rock-salt NaF [Fm-3m] / DFT-PBEsol / orientation-averaged linear thermal expansion coefficient α$_{L}$(300 K) 32.22 10⁻⁶/K / average Grüneisen parameter at 300 K 1.574 / heat capacity at constant pressure (300 K) 47.32 J/(mol K) / entropy S at T = 298.15 K 51.74 J/(mol K); vs experiment: linear thermal expansion coefficient 32.2 10⁻⁶/K (powder, 303 K, X-ray diffraction), Grüneisen parameter 1.57 (expansion), heat capacity 46.8 J/(mol K) (298 K), standard entropy 51.2 J/(mol K) (cubic, 298 K)